Computed values

Task: estimate the SOGGA result for Ca2IrCuC (calcium iridium copper carbide) in P4/mmm.
Answer: DOS within ~0.2 eV of EF 0.362 states/eV per atom

Task: estimate the r2SCAN+rVV10 result for the (101) surface plane of Ba3InP3 (barium indium phosphide) in Pnma (top layer Ba (out of Ba2P), then BaP (out of Ba2P) and P, from the bulk band edges).
Answer: surface electron affinity 1.64 eV

Q: What does r2SCAN + spin-orbit coupling give for IrN2 (iridium nitride) in P21/c?
A: The VB spin splitting is 0.00 meV, the linear-in-k valence-band spin-splitting parameter is 0.00 eV Å, the CB spin splitting is 0.00 meV and the conduction-band spin-splitting constant α is 0.00 eV Å.

Task: estimate the r²SCAN result for KF (potassium fluoride) in Fm-3m.
Answer: single-crystal elastic constant C33 77.4 GPa, single-crystal elastic constant C44 12.3 GPa and single-crystal elastic constant C66 12.3 GPa
In the lab, it shows a C44 of 12.5 GPa (single crystal, 300 K).

Q: What does r2SCAN+U give for CsScPuBr6 (cesium scandium plutonium bromide) in P312?
A: The E_VBM − E_VBM(opposite spin) is 3.65 eV and the width of the fully spin-polarized energy window above the CBM is 0.39 eV.

Q: What does r²SCAN give for LuOs3B2 (lutetium osmium boride) in P6/mmm?
A: The imaginary part of the interband dielectric function at 0.5 eV is 84, the imaginary part of the interband dielectric function at 0.75 eV is 43, the imaginary part of the interband dielectric function at 1 eV is 42, the imaginary part of the interband dielectric function at 1.25 eV is 36, the imaginary part of the interband dielectric function at 1.5 eV is 32 and the imaginary part of the interband dielectric function at 2 eV is 9.7.

Q: What does LDA give for CuMoSe4 (copper molybdenum selenide) in P-1 (P-1 ordered phase, 0% dissimilar pairs)?
A: The calculated electronic band gap is 0.00 eV.

Q: What does r²SCAN give for Cs2BeF4 (cesium beryllium fluoride) in Pnma?
A: The E_hull is 0.0 meV per atom, the cohesive energy Ec is 4.55 eV per atom and the mass per unit volume is 4.36 g/cm³.

Q: What does r²SCAN give for VMnNi2 in P4/mmm?
A: The abs. cross section per particle volume (small sphere in water, 400–700 nm) is 8.7 μm²/μm³ and the abs. cross section per particle volume (small sphere in water, 700–1350 nm) is 2.4 μm²/μm³.

Task: estimate the HSE06 result for NbMn2Te6 in C2/m (+1.6% biaxial strain in the (010) plane).
Answer: magnetic moment per atom 0.69 μB/atom

Task: estimate the r²SCAN result for Sc2ZrS (scandium zirconium sulfide) in R3m.
Answer: product of resistivity and electron mean free path along the least favourable axis 19.3 ×10⁻¹⁶ Ω m²

Q: What does r2SCAN+rVV10 give for a cubic OsSi (110)/cubic SrTiO3 (110) junction?
A: The work per unit area to separate the interface into two free surfaces is 1.72 J/m^2, the shortest interfacial contact distance is 1.66 angstrom and the interface dipole Δ is 1.46 eV.

Q: What does GGA-PBEsol give for NbCo4Ga in F-43m (remark: without LO-TO splitting)?
A: The highest optical phonon frequency at Γ is 413 cm^-1.

Task: estimate the r²SCAN result for Lu-123 (Ba2LuCu3O7).
Answer: magnitude of e²qQ/h at the Lu site 290 MHz and highest nuclear quadrupole resonance frequency of lutetium 60.4 MHz

Task: estimate the r²SCAN result for SrCaSn2O6 (strontium calcium tin oxide) in Pmc21.
Answer: ΔEf -2.48 eV per atom

Q: What does r²SCAN give for Cu3Ir4O12 (copper iridium oxide) in Im-3?
A: The normalized volume derivative of the magnetic moment, (V/M)(dM/dV) is 7.35 and the bulk modulus is 231 GPa.

Task: estimate the r²SCAN result for the (01-12) surface of AcGaN in R-3m.
Answer: work function Φ 2.48 eV

Task: estimate the r2SCAN+U+rVV10 result for RbCuInBr6 in P1.
Answer: Vzz(Rb) -1.48 ×10²¹ V/m², (Vxx − Vyy)/Vzz at the Rb site 1, magnitude of e²qQ/h at the Rb site 4.77 MHz, highest nuclear quadrupole resonance frequency of rubidium 2.75 MHz, Vzz(Cu) 14.1 ×10²¹ V/m² and (Vxx − Vyy)/Vzz at the Cu site 0.51

Task: estimate the HSE06 result for CaWF6 (calcium tungsten fluoride) in R-3.
Answer: calculated electronic band gap 2.06 eV

Q: What does r²SCAN give for Zr3Cu in P4/mmm?
A: The vibrational free energy at 50 K is 24 meV per atom, the vibrational free energy at 100 K is 19 meV per atom, the vibrational free energy at 200 K is -4 meV per atom, the vibrational free energy at 298 K is -39 meV per atom, the vibrational free energy at 600 K is -189 meV per atom and the vibrational free energy at 1000 K is -447 meV per atom.

Q: What does r2SCAN with HSE06 band edges give for the AuIn2–ZnO (10-10) interface (remark: this method failed its lab check)?
A: The p-SBH is 2.50 eV.

Q: What does r²SCAN give for Co2Ni2SnSi (cobalt nickel tin silicide) in Pmc21 (periodic 1/1 multilayer)?
A: The calculated electronic band gap is 0.00 eV.

Q: What does r2SCAN+U give for Li2NiP4O12 in Cc?
A: The E_VBM − E_VBM(opposite spin) is 0.16 eV and the width of the fully spin-polarized energy window above the CBM is 1.12 eV.

Task: estimate the r²SCAN result for In5S6 in P-3m1.
Answer: calculated electronic band gap 0.00 eV

Q: What does r²SCAN give for Sr2Pt6BP in R-3m?
A: The Fermi-level DOS including spin-orbit effects is 0.31 per eV per atom.

Q: What does HSE06 + spin-orbit coupling give for CB electrons in Ba2SrAl2As4 (barium strontium aluminum arsenide) in C2/m?
A: The absolute Seebeck coefficient S(T = 600 K) at doping level N = 1e+18 cm⁻³ is -492 uV/K, the absolute Seebeck coefficient S(T = 600 K) at doping level N = 1e+19 cm⁻³ is -299 uV/K and the absolute Seebeck coefficient S(T = 600 K) at doping level N = 1e+20 cm⁻³ is -132 uV/K.

Task: estimate the GW (G₀W₀@r2SCAN) result for M'-YTaO4.
Answer: calculated minimum vertical gap between the valence and conduction bands 6.74 eV, Z(VBM) 0.77, quasiparticle renormalization factor Z at the CBM 0.82, calculated band gap in the presence of spin-orbit coupling 6.28 eV and calculated minimum vertical band gap in the presence of SOC 6.71 eV
When it is measured, the optical gap is 5.1 eV (at an unstated temperature, from absorption and luminescence, on a powder). When YTaO4 (C2/c) is measured, the optical gap is 5.0 eV (single crystal, absorption edge from Tauc plots of polarized transmittance).

Task: estimate the r²SCAN result for Cr2RhTe4 in Fdd2.
Answer: Cr-3d N(EF) per eV per Cr atom 0.48, Rh-4d N(EF) per eV per Rh atom 0.25, Te-5s N(EF) per eV per Te atom 0.039 and Te-5p N(EF) per eV per Te atom 0.24

Task: estimate the r²SCAN result for Zr2ON2 in P1.
Answer: conduction-band effective mass at 9° from [11−1] 0.68 m_0, conduction-band effective mass at 27° from [101] 0.70 m_0 and conduction-band effective mass 21° off the ac-plane normal 0.76 m_0

Q: What does HSE06 + spin-orbit coupling give for p-type carriers in Ag2SiP2 in I-42d?
A: The absolute Seebeck coefficient S(T = 900 K) at doping level N = 1e+18 cm⁻³ is 274 uV/K, the absolute Seebeck coefficient S(T = 900 K) at doping level N = 1e+19 cm⁻³ is 305 uV/K, the absolute Seebeck coefficient S(T = 900 K) at doping level N = 1e+20 cm⁻³ is 158 uV/K and the absolute Seebeck coefficient S(T = 900 K) at doping level N = 1e+21 cm⁻³ is 105 uV/K.

Q: What does r²SCAN give for Tl3Al13S21 (thallium aluminum sulfide) in Cm?
A: The mean atomic volume is 23.3 Å^3/atom.
Experimentally, it has a volume of 22.85 Å³/atom (295 K, diffraction).

Q: What does r²SCAN give for DyNiSb2 (dysprosium nickel antimonide) in P4/nmm?
A: The Bader partial charge averaged over Dy sites is 1.59 e, the Bader partial charge averaged over Ni sites is -0.39 e and the Bader partial charge averaged over Sb sites is -0.60 e.